Compound, Space group, Case, Method, Remark, Result, lab value
DyHIBr, "R3m, No. 160", -, r2SCAN+rVV10 shifted to the HSE06 gap, 4f levels left out, direct optical absorption onset E_onset at 1 μm⁻¹ 4.33 eV; computed E_onset − E_g 0.26 eV; direct optical absorption onset E_onset at 10 μm⁻¹ 4.39 eV; 589 nm absorption coefficient due to k-conserving transitions 0.00 per μm; ideal solar conversion efficiency of a 0.5 micron thick PV cell without phonon-assisted absorption 0.0 %, -
Co2B (dicobalt boride), "I4/mcm, No. 140", -, PBEsol, -, lattice constant a 4.902 Å; unit-cell parameter c 4.184 Å; ρ 8.503 g/cm^3; average nearest-neighbor distance 2.100 Å; shortest center-to-vertex distance in the Co coordination polyhedron 2.105 Å; distance from Co to its farthest first-shell neighbor 2.655 Å, "a = 5.006 Å (295 K, powder XRD), density 8100 kg/m³"
ScYCS, "R3m, No. 160", "N substitutional on C (NC), on 1 of 13 sublattice sites", HSE06, doubtful: it includes the strain energy of another functional's geometry, substitution energy -2.60 eV, -
ZnCsBP2O8, "P-1, No. 2", -, HSE06, -, computed minimum direct band gap 7.08 eV; computed band gap including spin-orbit coupling 7.02 eV, -